First-principles data

r²SCAN gives Ir-193 Mossbauer data on HfRhIr in P63/mmc an isomer shift against Ir metal (Ir) of 0.26 mm/s.

r2SCAN+rVV10 gives C11H12CoN2O4 in P-1 an energy above hull of 166 meV/atom, a cohesive energy of 4.97 eV/atom and a density of 1.83 g/cm³.

r²SCAN gives Y2FeC4 in Ibam (remark: metallic, and in good metals electrons carry most of the heat) a bulk over shear modulus of 2.18, a longitudinal sound speed of 6.83 km/s, a transverse sound speed of 3.65 km/s, a mean sound speed of 4.07 km/s, a Debye temperature of 517 K and a minimum lattice thermal conductivity of 1.4 W/(m K).

r2SCAN+rVV10 predicts that tellurium(VI) oxide in C2/m (600 K) has a median free path (heat carriers) of 56 nm, a median speed (heat carriers) of 4.6 km/s and a median lifetime (heat carriers) of 15 ps.

r2SCAN + SOC predicts that Ga2Se5 in C2/m has a undoped Seebeck coefficient (900 K) of -388 μV/K.

r²SCAN gives ZrPdAl in Cmcm a field gradient Vzz (Zr) of -1.85 ×10²¹ V/m², a field gradient's asymmetry (Zr) of 0.66, a quadrupole coupling size (Zr) of 7.89 MHz, a highest NQR line (Zr) of 2.21 MHz, a field gradient Vzz (Pd) of -6.69 ×10²¹ V/m² and a field gradient's asymmetry (Pd) of 0.06.

HSE predicts that perovskite cadmium metatitanate in Pnma has a theoretical least direct gap of 3.73 eV and a theoretical band gap with spin-orbit coupling of 3.72 eV. In the lab, CdTiO3 (Pnma) shows a band gap of 2.8 eV (powder, diffuse reflectance).

r²SCAN predicts that Nb6PtSn in Pm-3 has a log moment slope with log volume of 5.11.

r2SCAN+U gives Sr2FeScO5 in Cmc21 (at 600 K) a lattice thermal conductivity within one 100 nm grain (a) of 3.0 W/(m K), a lattice thermal conductivity within one 100 nm grain (b) of 1.6 W/(m K) and a lattice thermal conductivity within one 100 nm grain (c) of 1.5 W/(m K).

HSE predicts that I-site Te (TeI) in trirhenium nonaiodide in P21/m (4f position, fractional coordinates 0.15, 0.59, 0.98) has a transition level above valence band (+1/0) of 0.09 eV, a transition level below conduction band (+1/0) of 1.24 eV, a transition level above valence band (0/-1) of 1.04 eV and a transition level below conduction band (0/-1) of 0.30 eV.

r²SCAN predicts that ordered Cd0.8Mg0.2Se0.1S0.1Te0.8 in P1 (P = 1.5 GPa) has a hole mass (harmonic mean over directions) of 0.280 m_e.

HSE gives SnSbF5 in Pbcm a theoretical least direct gap of 5.27 eV, a theoretical band gap with spin-orbit coupling of 5.23 eV and a theoretical least direct gap with spin-orbit coupling of 5.23 eV.